First-principles data

Within PBE, LiMg$_2$Sn$_2$ [I4/mmm, no. 139] is found to have a density of 4.18 g/cm³, an energy above competing phases of 75 meV/atom, a cohesive energy of 2.36 eV/atom and a states at Fermi level of 0.34 per eV per atom.

Within PBEsol, Ba$_2$NBr [R-3m, no. 166] is found to have a lowest optical phonon at the zone centre (negative if imaginary) of 60.48 cm⁻¹.

L21 ZrCu$_2$Al was studied in r²SCAN, where its density of states within about 0.2 eV of the Fermi level equals 0.291 states/eV per atom, its mean Fermi velocity equals 7.705 10⁵ m/s, its Drude plasma energy (mean over directions) equals 5.477 eV and its resistivity times mean free path, ρλ (mean over directions) equals 12.31 10⁻¹⁶ Ω m².

CdTe doped to 10^16.9 cm⁻³ with lithium and grown at 650 °C with the anion chemical potential a fraction 1 of the way from the anion-poor to the anion-rich limit was studied in r2SCAN, where its log10 of the holes per cm³ equals 18.20, its acceptor level equals 0.0498 eV, its log10 of the compensating charge per cm³ equals 14.03 and its supersaturation equals -0.955 eV.

zinc squarate [C2/m, no. 12] was studied in DD-r2SCANH with spin-orbit coupling, where its excess of the least direct gap over the band gap by DD-r2SCANH equals 0.59 eV.

Within PBE, Ti$_3$TaNb$_6$ [P4mm, no. 99] is found to have a bulk modulus of 149 GPa.

Within LAK, TiTaSi$_2$ [P4/mmm, no. 123] (using the TiTaAl$_2$ cell parameters) (remark: doubtful) is found to have a mean Fermi velocity of 4.707 10⁵ m/s.

A 2D form of moly disulfide was studied in GFN1-xTB (tight binding), where its computed band gap equals 1.24 eV.

lithium nitridoferrate(III) [Ibam, no. 72] was studied in r²SCAN, where its energy of formation equals -0.56 eV per atom.

Within r²SCAN, Zn2ScSbO6 [R3] is found to have a density of 5.89 g/cm³, an energy above competing phases of 8 meV/atom and a cohesive energy of 4.84 eV/atom.

Experimentally, ZnGa2Se4 (I-4) has a band gap of 2.2 eV (defect chalcopyrite, 298 K, approximate). defect chalcopyrite ZnGa2Se4 [I-4] was studied in HSE06, where its computed band gap equals 2.39 eV.

LaCuGeTe$_3$ [Cmcm, no. 63] was studied in r2SCAN+rVV10, where its static permittivity equals 64.1.

In experiments on CuBr (F-43m), the volume is 23.09 Å³/atom (diffraction). Within PBEsol, rock-salt copper monobromide is found to have a volume of 18.4 Å³ per atom.

Within r2SCAN+rVV10, Cs$_2$Nb$_3$Cl$_9$ [C2/m, no. 12] is found to have a density of 3.69 g/cm³, an energy above competing phases of -13 meV/atom and a cohesive energy of 4.26 eV/atom.

A 2D form of ScGaS$_3$ [P3m1, no. 156] (thickness of 3 layers) was studied in LDA, where its cleavage energy equals 0.50 J/m².

NaSiBO$_4$ [P6$_3$, no. 173] was studied in r²SCAN, where its density equals 2.93 g/cm³, its energy above competing phases equals 23 meV/atom and its cohesive energy equals 6.03 eV/atom.